{"formula": "AlZnCa2", "sg": "P4/mmm, no. 123", "xc": "r2SCAN", "E above hull [meV/atom]": 65, "atomisation energy per atom [eV/atom]": 2.53, "total density of states (TDOS) at EF [per eV per atom]": 0.53, "unrenormalized Sommerfeld coefficient γ0 [mJ/(mol K²)]": 5.04, "D_calc [g/cm^3]": 2.86}
{"formula": "Ga6Ca", "sg": "P4/mmm, no. 123", "xc": "ab initio molecular dynamics (r2SCAN, at a learned potential's melting point)", "latent heat of fusion (AIMD) [kJ/mol]": 98.7, "volume change on melting [%]": 4.6, "volume per atom of the crystalline phase at the predicted melting temperature (DFT-MD) [Å3/atom]": 20.83, "DFT-MD liquid density ρL at the computed Tm [g/cm^3]": 4.99, "average atomic diffusion coefficient in the melt at the calculated melting point (AIMD) [10⁻⁵ cm²/s]": 2.3, "N(EF) of the liquid at the calculated Tm (AIMD) [per eV and atom]": 0.40}
{"formula": "niobium mononitride", "sg": "Fm-3m, no. 225", "expt.": "band gap = 0 eV (a metal, no gap); NbN (phase not stated): Sommerfeld coefficient = 2.6 mJ/(mol K²) (low-temperature specific heat)", "xc": "PBEsol+DMFT at 600 K with a fixed double counting, paramagnetic", "DMFT gap in the paramagnetic phase [eV]": 0.0, "m*/m_band (DMFT)": 1.12, "Sommerfeld parameter γ per f.u. in dynamical mean-field theory (DMFT) [mJ/(mol K²)]": 2.4, "largest DMFT instantaneous on-site magnetic moment (z component) [Bohr magnetons]": 1.60, "largest long-time local moment (z component, paramagnetic DMFT) [Bohr magnetons]": 0.09}
{"formula": "Au6Ag", "sg": "P4/mmm, no. 123", "xc": "r2SCAN", "E above hull [meV/atom]": 56, "atomisation energy per atom [eV/atom]": 3.32, "total density of states (TDOS) at EF [per eV per atom]": 0.21, "unrenormalized Sommerfeld coefficient γ0 [mJ/(mol K²)]": 3.50, "D_calc [g/cm^3]": 16.27, "spin-orbit-corrected formation energy per atom [eV/atom]": 0.024}